Computed values

Task: estimate the r2SCAN+rVV10 result for a randomly mixed alloy of PdSe$_{0.5}$S$_{1.5}$ in Pbca, #61.
Answer: average first-neighbour Pd–S interatomic distance 2.34 Å, average first-neighbour Pd–Se interatomic distance 2.43 Å, average S–S nearest-neighbor distance 2.10 Å, average first-neighbour S–Se interatomic distance 2.24 Å and average Se–Se nearest-neighbor distance 2.36 Å

Task: estimate the r2SCAN+U result for orthorhombic Ba$_{2}$Mn$_{2}$O$_{5}$ in Pbam, #55.
Answer: Mn quadrupolar coupling constant C$_{Q}$ (absolute value) 11.0 MHz and highest Mn NQR frequency 3.15 MHz

Q: What does r2SCAN give for monoclinic Ni$_{3}$Zn$_{2}$B in C2/m, #12?
A: The shear modulus μ is 72.3 GPa, the Young's modulus is 192 GPa, the Poisson's ratio ν is 0.33, the D$_{calc}$ is 8.46 g/cm3, the bulk modulus is 183 GPa and the universal elastic anisotropy (A$_{U}$) is 0.34.

Task: estimate the r2SCAN+U result for monoclinic lithium manganese sulfate (Li$_{2}$Mn(SO$_{4}$)$_{2}$) in P2$_{1}$/c, #14 (300 K).
Answer: size of cubic forces relative to harmonic forces in per cent for classical thermal motion 14

Task: estimate the r2SCAN result for tetragonal MgPd$_{2}$Te in P4/mmm, #123.
Answer: N(E$_{F}$) with SOC 0.31 per eV per atom

Q: What does r2SCAN with HSE06 band edges give for a silicon-for-boron substitution in orthorhombic MgB$_{2}$C$_{2}$ in Cmce, #64 (Wyckoff site 8e at 0.25, 0.09, 0.25, growth conditions giving the lowest defect formation energy) (remark: further charges may be stable)?
A: The formation energy with the Fermi level at midgap is 1.83 eV.

Task: estimate the HSE06 result for InGaV2O8 in C2/m.
Answer: calculated band gap 4.8 eV

Task: estimate the r2SCAN result for orthorhombic NbMo$_{2}$Si$_{6}$ in C222, #21 (-2% biaxial strain parallel to (001)).
Answer: cell parameter a 4.589 Å, b 7.893 Å, c-axis lattice parameter 6.598 Å, D$_{calc}$ 6.300 g/cm3, average nearest-neighbor distance 2.548 Å and shortest Nb nearest-neighbour distance 2.586 Å

Task: estimate the r2SCAN+rVV10 result for BeSe(110) [F$\bar{4}$3m] on PbTi$_{3}$O$_{7}$(001) [P2$_{1}$/m], fit 4.
Answer: separation work 1.07 J m⁻², shortest interfacial contact distance 1.53 Å and interface dipole potential 1.93 eV

Q: What does r2SCAN give for monoclinic Sr$_{3}$Cu$_{4}$Ag$_{2}$ in C2/m, #12?
A: The enthalpy of formation is -0.1 eV per atom.

Task: estimate the r2SCAN result for orthorhombic TaNb$_{3}$Ni$_{2}$ in Amm2, #38 (-1.6% biaxial strain parallel to (100)).
Answer: distance from nickel to the furthest atom in its first coordination sphere 2.795 Å and relative change in the (100) interplanar spacing 2.569 %

Q: What does r2SCAN give for a calcium-for-gallium substitution neighboring a gallium monovacancy in wurtzite gallium mononitride (remark: the host may rearrange around Ca_Ga–v_Ga(-1); Ca_Ga–v_Ga can rearrange into a lower defect)?
A: The binding energy of the complex ($\mathrm{Ca_{Ga}}^{-}$ + $\mathrm{V_{Ga}}^{0}$ → ($\mathrm{Ca_{Ga}}$-$\mathrm{V_{Ga}}$)$^{-}$, > 0 is attractive) is 0.42 eV.

Task: estimate the PET-OMat-S (machine-learned potential) result for Nb7Ge in Pm-3.
Answer: lowest ω$_{opt}$(Γ) (< 0 if imaginary) 106.0 cm-1

Q: What does r2SCAN give for orthorhombic Sr$_{2}$BiO$_{4}$ in Pbam, #55?
A: The plasma frequency is 1.72 eV, the root mean square (RMS) electron velocity on the Fermi surface is 2.48 ×10⁵ m/s, the resistivity–mean free path product (ρλ) is 43.0 ×10⁻¹⁶ Ω m², the smallest intraband plasma frequency is 1.27 eV, the largest principal value of ω$_{p}$ is 2.36 eV and the resistivity scaling figure of merit ρλ for the best axis is 23.2 ×10⁻¹⁶ Ω m².

Q: What does r2SCAN give for the (001) surface of orthorhombic TiVGe in Pnma, #62 (film thickness 16.0 Å)?
A: The workfunction is 4.2 eV.

Task: estimate the r2SCAN result for BiTiGeO6 in P-31c.
Answer: V$_{zz}$(Bi) -6.65 ×10²¹ V/m², Bi quadrupolar asymmetry parameter η$_{Q}$ 0.00, Bi quadrupolar coupling constant C$_{Q}$ (absolute value) 67.9 MHz, highest Bi NQR frequency 11.3 MHz, V$_{zz}$(Ti) 3.07 ×10²¹ V/m² and Ti quadrupolar asymmetry parameter η$_{Q}$ 0.00

Q: What does r2SCAN give for YNiC in P42/mmc?
A: The Y 4d partial density of states at the Fermi level per eV per Y atom is 0.24, the Ni 3d partial density of states at the Fermi level per eV per Ni atom is 0.49 and the C 2p partial density of states at the Fermi level per eV per C atom is 0.28.

Q: What does r2SCAN on a learned potential's paths give for migration of the aluminum interstitial in tetragonal MgAl$_{2}$ in I4$_{1}$/amd, #141 (path: the easiest)?
A: The migration barrier is 0.00 eV.

Q: What does r2SCAN give for orthorhombic aluminium oxide hydroxide (AlO(OH)) in Pca2$_{1}$, #29?
A: The bulk modulus B$_{0}$ is 186 GPa.
As measured, AlO(OH) (Pmn21) has a bulk modulus of 152 GPa (powder, static compression).

Task: estimate the r2SCAN result for tetragonal Ni$_{2}$PdGa$_{3}$ in P4/mmm, #123.
Answer: reflectance dip wavelength 650 nm and R at the reflectance dip 38 %

Task: estimate the r2SCAN result for monoclinic lithium superoxide (LiO$_{2}$) in P2$_{1}$/c, #14.
Answer: enthalpy of formation -0.9 eV per atom

Q: What does r2SCAN with HSE06 band edges give for a nitrogen-for-oxygen substitution in calcite-type indium(III) borate in R$\bar{3}$c, #167?
A: The zero-phonon line energy E$_{ZPL}$ for capture of a hole by the defect with charge -1 is 2.85 eV, the d$_{FC}$ (hole capture, initial charge state -1) is 1.01 eV, the average phonon energy ⟨ħω⟩ for hole trapping at a defect of charge -1 is 89 meV, the lower limit on the Huang–Rhys factor for hole capture by a center of charge -1 is 11.4 and the E$_{em}$ (radiative h⁺ capture, initial charge -1) is 1.84 eV.

Task: estimate the r2SCAN with HSE06's shift result for amorphous 55Ta$_{2}$O$_{5}$·26.4HfO$_{2}$·18.6ZrO$_{2}$ (remark: a learned potential made the glass).
Answer: calculated E$_{g}$ (Tauc) 4.765 eV and refractive index at a wavelength of 633 nm 2.116

Q: What does r2SCAN give for In2TiF6 in C2/m (+1.5% shear strain between [001] and [010]) (remark: doubtful: it relaxed to a cell whose proportions differ from the given one's by over 8%)?
A: The calculated band gap is 1.7 eV.